* Sr₂AgZnN (space group P2₁/m, monoclinic): DFT-r2SCAN lightness (L*) 64, a* coordinate in CIELAB color space -1, b* coordinate in CIELAB colour space 0.00, colour coordinate C* (CIELAB) 1
* amorphous Al-Hf-O-N (cation ratio Al:Hf = 92:8, N/(N+O) = 0.5): r²SCAN+rVV10 (remark: a learned potential made the glass; this method failed its lab check; its conductivities tend to be low) κ_AF at 600 K 1.62 W/m-K
* Na₅Ca₇Co₄N₁₂ (space group C2, monoclinic), neutral N vacancy: DFT-r2SCAN change in net magnetic moment per vacancy 0.25 μ_B
* amorphous aluminum lithium oxide (Li/(Al+Li) = 0.2): r²SCAN+rVV10 (remark: a learned potential made the glass) specific heat capacity in the harmonic approximation at 100 K 0.249 kJ/(kg K), specific heat capacity in the harmonic approximation at 150 K 0.439 kJ/(kg K), specific heat capacity in the harmonic approximation at 200 K 0.608 kJ/(kg K), specific heat capacity in the harmonic approximation at 250 K 0.746 kJ/(kg K), specific heat capacity in the harmonic approximation at 300 K 0.855 kJ/(kg K), specific heat capacity in the harmonic approximation at 400 K 1.00 kJ/(kg K)
* Au₃TiTe₄ (space group P4̄3m, cubic): DFT-r2SCAN plasma frequency ω_p 2.5 eV, rms Fermi velocity √⟨v_F²⟩ 0.31 ×10⁶ m/s, Allen–Dynes logarithmically averaged phonon energy 6.1 meV, Allen–Dynes root-mean-square phonon frequency ω_2 11 meV, EPC constant λ × second moment of the phonon energy ⟨ω²⟩ 91 meV², λ-weighted median phonon energy 5.3 meV
* ZnAs (space group Pbca): BEEF-vdW computed band gap 0.30 eV; vs experiment: band gap = 0.9 eV (diffuse reflectance)
* half-Heusler ScPdBi: DFT-r2SCAN ε_s 25.4
* Sr₂Al₂GeO₇ (space group P2₁, monoclinic): DFT-r2SCAN V_zz(Ge) -6.86 ×10²¹ V/m², Ge-site field-gradient asymmetry parameter 0.13, size of the Ge NMR quadrupolar coupling C_Q 32.5 MHz, maximum germanium nuclear quadrupole resonance (NQR) frequency 5.41 MHz
* CdFe2Br8 (space group C2/m): DFT-HSE06 largest sphere-integrated Fe moment magnitude 3.90 μ_B, largest sphere-integrated Br moment magnitude 0.18 μ_B
* kyawthuite (BiSbO₄) (space group C2/c, monoclinic): DFT-r2SCAN elastic constant C46 -21.1 GPa
* KBa₂P (space group R3m, rhombohedral): r²SCAN+rVV10 average volume per atom 55.3 Å^3/atom
* orthorhombic tridymite (SiO₂) (space group C222₁, orthorhombic), 4.5 GPa: DFT-r2SCAN (remark: without LO-TO splitting) highest-frequency Γ mode without LO–TO splitting 1278 cm-1; vs experiment: SiO2 (rutile (stishovite), P42/mnm) at ambient pressure: highest zone-centre phonon = 967 cm⁻¹ (Raman scattering)
* Ir₂AgCuAl₂ (space group P4mm, tetragonal): mBEEF (remark: doubtful: it includes the strain energy of another functional's geometry) formation energy per atom -0.42 eV/atom
* I-42d CdSiAs2(110) on F-43m BeTe(110): r²SCAN+rVV10 separation work 1.20 J/m2, distance between the closest film and substrate atoms 2.19 Å, interface dipole potential step -0.01 eV
* Li₃SrMnN₃ (space group R3̄, rhombohedral): DFT-r2SCAN Pugh's ductility index (B/G) 1.34, longitudinal speed of sound 6.86 km s⁻¹, sound velocity v_T (shear mode) 4.20 km s⁻¹, average speed of sound 4.63 km s⁻¹, Debye temperature (Θ_D) 609 K, amorphous limit of the lattice thermal conductivity 1.7 W/m-K
* amorphous Ta50La30Nb11Ti9 oxide: r²SCAN+rVV10 (remark: a learned potential made the glass; this method failed its lab check; its conductivities tend to be low) κ_AF at 100 K 0.363 W/m-K, κ_AF at 150 K 0.487 W/m-K, κ_AF at 200 K 0.577 W/m-K, κ_AF at 250 K 0.642 W/m-K, κ_AF at 400 K 0.750 W/m-K, κ_AF at 500 K 0.785 W/m-K
* NbCo(101̄0) surface (space group P6₃/mmc, hexagonal), film 12.9 angstroms in thickness: DFT-PBEsol vacuum work function 4.39 eV
* Na₄OBr₂ (space group I4/mmm, tetragonal), holes: HSE06+SOC (remark: The holes are so heavy that they may hop rather than move in bands, which the calculation assumes) S at carrier concentration 1e+18 cm⁻³ and T = 300 K 762 uV/K, S at carrier concentration 1e+19 cm⁻³ and T = 300 K 564 uV/K, S at carrier concentration 1e+20 cm⁻³ and T = 300 K 368 uV/K, S at carrier concentration 1e+21 cm⁻³ and T = 300 K 185 uV/K
* NbHTeS (space group R3m, rhombohedral): r²SCAN+rVV10 size of the H NMR quadrupolar coupling C_Q 0.045 MHz, maximum hydrogen nuclear quadrupole resonance (NQR) frequency 0.034 MHz, V_zz(Te) -7.49 ×10²¹ V/m², Te-site field-gradient asymmetry parameter 0.00, V_zz(S) -2.16 ×10²¹ V/m², S-site field-gradient asymmetry parameter 0.00
* La4ZnIn3 (space group P4/mmm), (001) surface, ending in La over In, La and Zn: DFT-r2SCAN vacuum work function 2.99 eV
* YHS₂ (space group Pmn2₁, orthorhombic): rVV10 formation energy per atom -1.49 eV/atom
* tolovkite (IrSbS) (space group P2₁3, cubic): DFT-HSE06 average volume per atom 18.3 Å^3/atom; vs experiment: IrSbS (Pca21): volume = 18.23 Å³/atom (diffraction)
* LiGdCu₄ (space group F4̄3m, cubic): DFT-r2SCAN B_0 93 GPa
* Nd₂CuZn₄Ga₃ (space group P4̄m2, tetragonal): DFT-HSE06 average DOS within approximately ±0.4 eV of the Fermi level 0.330 states/eV per atom, spin polarization ratio near the Fermi energy -4.03 %, maximum site-projected spin moment 3.068 μ_B
* FeCoNiPt (space group Pmmm, orthorhombic): DFT-r2SCAN maximum nickel nuclear quadrupole resonance (NQR) frequency 0.341 MHz
* amorphous Sn–Si–Te (14 at.% Sn, 19 at.% Si and 67 at.% Te): r²SCAN+rVV10 (remark: a learned potential made the glass) mass density 5.045 g cm⁻³, modulus of elasticity 18.408 GPa, average atomic coordination 2.710, mean bond length 2.721 Å, energy of formation ΔE_f -0.026 eV/atom
* Ba2AgZn3Bi4 (space group P-4m2): r²SCAN+rVV10 imaginary part of the dielectric constant due to interband transitions at 3 eV 16, imaginary part of the dielectric constant due to interband transitions at 5 eV 5.9
* RbSn₂Br₅ (space group I4/mcm, tetragonal): r²SCAN+rVV10 V_zz(Rb) 0.77 ×10²¹ V/m², Rb-site field-gradient asymmetry parameter 0.00, size of the Rb NMR quadrupolar coupling C_Q 2.47 MHz, maximum rubidium nuclear quadrupole resonance (NQR) frequency 1.24 MHz, V_zz(Sn) 12.7 ×10²¹ V/m², Sn-site field-gradient asymmetry parameter 0.66
* Ba₂SrSn₂As₄ (space group C2/m, monoclinic): DFT-HSE06 computed band gap 0.00 eV
* LiAgPbF₆ (space group P312, trigonal): DFT-r2SCAN (remark: doubtful) hole effective mass m_h* harmonically averaged over directions 5.053 m0
* SrAu₂(SO₄)₄ (space group Fddd, orthorhombic): DFT-r2SCAN wavenumber of the highest-lying longitudinal polar phonon 1357 cm-1
* Ta₃MoS₆ (space group P6₃22, hexagonal): DFT-r2SCAN number of 5d electrons per tantalum atom in filled states 4.0, number of 4d electrons per molybdenum atom in filled states 5.3, occupied Mo 4d band centre relative to E_F -3.03 eV, number of 3p electrons per sulfur atom in filled states 4.4, occupied S 3p band centre relative to E_F -4.98 eV